formula & space group & case & expt. & functional & result \\
\hline
Nb3MnSi2Sn2 & P-6m2 & - & - & PBEsol & magnetic moment per atom 0.18 μB per atom \\
zircon ScVO$_4$ & - & +1.5% biaxial strain in the (110) plane & unstrained ScVO4 (I41/amd): optical gap = 3.49 eV (77 K, lowest band of the luminescence excitation spectrum) & r2SCAN & calculated VBM–CBM gap 2.94 eV \\